Calculated properties

[r²SCAN+rVV10] a-B–Si–O (21 at.% B, 15.8 at.% Si and 63.2 at.% O) (remark: a learned potential made the glass): longitudinal speed of sound = 4.64 km/s, transverse speed of sound = 2.75 km/s
[rVV10] fluorite-type LuH₂: longitudinal speed of sound = 4.32 km/s, transverse speed of sound = 2.53 km/s, Debye temperature = 377 K [measured: Debye temperature = 361 K]
[vdW-DF-cx] Cu: longitudinal speed of sound = 5.06 km/s, transverse speed of sound = 2.49 km/s, Debye temperature = 362 K [measured: longitudinal speed of sound = 4700 m/s (typical value), transverse speed of sound = 2.298 km/s (298 K), Debye temperature = 310 K (fcc, approximate, temperature dependent)]
[revPBE] zinc-blende BP (F-43m): longitudinal speed of sound = 11.3 km/s, transverse speed of sound = 7.39 km/s, Debye temperature = 1053 K [measured: Debye temperature = 985 K]
[r²SCAN+rVV10] a-B–Al–Ba–O (17.5 at.% B, 16.2 at.% Al, 7.9 at.% Ba and 58.4 at.% O) (remark: a learned potential made the glass): longitudinal speed of sound = 4.65 km/s, transverse speed of sound = 2.52 km/s
[revPBE+D3] Ag: longitudinal speed of sound = 3.96 km/s, transverse speed of sound = 1.91 km/s, Debye temperature = 247 K [measured: longitudinal speed of sound = 3.65 km/s (isotropic), transverse speed of sound = 1.61 km/s (polycrystal, 295 K), Debye temperature = 225 K (fcc, bulk value)]
[MS2] α-Y: longitudinal speed of sound = 4.32 km/s, transverse speed of sound = 2.61 km/s, Debye temperature = 267 K [measured: longitudinal speed of sound = 4280 m/s (α), transverse speed of sound = 2.52 km/s, Debye temperature = 256 K (hexagonal, low-temperature value)]